Calculated properties

- Zn2CdO3 (Immm, #71): PBEsol calculated direct gap E_g,dir 0.771 eV
- BiInTe3 (R3m, #160): SCAN+rVV10 (remark: doubtful: the gap is so narrow that the bands may be crossed or inverted) calculated direct gap E_g,dir 0.863 eV
- ordered ZnS0.5Te0.5 (P3m1, #156): sX-LDA calculated direct gap E_g,dir 0.947 eV
- Zr2PbGeS6Se2 (Cm, #8), -0.5% biaxial strain in the (100) plane: HISS calculated direct gap E_g,dir 1.526 eV
- C6H14N4O4S2 (P-1): HSE06+D3(BJ) calculated direct gap E_g,dir 3.681 eV
- AsN (C2/m, #12): DD-r2SCANH calculated direct gap E_g,dir 3.203 eV
- FeSi-type RuSi (P213, #198), +3% uniaxial strain along [001], other dimensions held: HSE06 calculated direct gap E_g,dir 0.818 eV, strain energy E_s 11.77 meV/atom, σ_uniaxial (tensile > 0) 9.358 GPa; vs experimental value: unstrained RuSi (P213): band gap = 0.31 eV (activated resistivity)
- SnHg2ZnTe4 (P3m1, #156): evGW0@r2SCAN (remark: doubtful) calculated direct gap E_g,dir 0.572 eV
- C5FeS5 (C2/c): LDA calculated direct gap E_g,dir 2.027 eV
- gamma-PdCl2: HSE06 calculated direct gap E_g,dir 2.465 eV
- ordered ZnS0.25Se0.5Te0.25 (Pmm2, #25): HSE06 calculated direct gap E_g,dir 2.024 eV
- K2PdS2 (Cmc21, #36): PBE0 calculated direct gap E_g,dir 3.449 eV
- MgInAlSe4 (I-4): mTASK calculated direct gap E_g,dir 3.653 eV
- FrLuSe2 (P63/mmc, #194): HSE06 calculated direct gap E_g,dir 2.812 eV
- ordered Hg0.2Zn0.8Te (Imm2, #44): HISS calculated direct gap E_g,dir 1.934 eV
- In4Al2AsSb5 (P3m1), +2% biaxial strain in the (0001) plane: HISS calculated direct gap E_g,dir 0.518 eV, strain energy E_s 9.141 meV/atom, ⟨σ_∥⟩ (tension positive) 2.270 GPa